Calculations on monoclinic Na4GaAl2Si3O12I (Cc, no. 9) with r2SCAN yield a volume of 16.0 Å³ per atom.
With revPBE, we obtain for defect stannite HgIn2Te4 a volume of 38.8 Å³ per atom. In the lab, HgIn2Te4 (I-4) shows a volume of 33.81 Å³/atom (diffraction).
With r2SCAN, we obtain for orthorhombic Pd2Au5In (Pbam, no. 55) a states at the Fermi level per eV per atom of its element (Pd 4d) of 0.24, a states at the Fermi level per eV per atom of its element (Au 5d) of 0.064, a states at the Fermi level per eV per atom of its element (In 5s) of 0.11 and a states at the Fermi level per eV per atom of its element (In 5p) of 0.34.
With HSE06, we obtain for monoclinic Sc4O4SeS2 (Pc, no. 7) a calculated least direct gap of 2.54 eV.